Simulation summary

r²SCAN+rVV10 shifted to the HSE06 gap predicts that YAlSe<sub>3</sub> (Cm) has a n (λ = 589 nm, E at 18° to a) of 2.49, an index of refraction along b at a wavelength of 589 nm of 2.61 and a RI at 589 nm (18° from the c axis) of 2.63.
r2SCAN predicts that CrMn<sub>3</sub>P<sub>4</sub> (Pm) has a mean density of states in a window of roughly ±0.2 eV centred on E<sub>F</sub> of 0.352 states/eV per atom, a spin polarization around the Fermi energy of -18.42 % and a maximum local spin moment of 2.137 μ_B.
HSE06 gives RbLiRhF<sub>6</sub> (P312) a calculated minimum direct band gap of 2.27 eV.
r²SCAN+U gives Ba<sub>5</sub>Gd<sub>8</sub>Co<sub>4</sub>O<sub>21</sub> (I4/m) a mean atomic volume of 14.7 Å3/atom. Experimentally, Ba5Gd8Co4O21 (I4/m) has a volume of 14.65 Å³/atom (298 K, diffraction).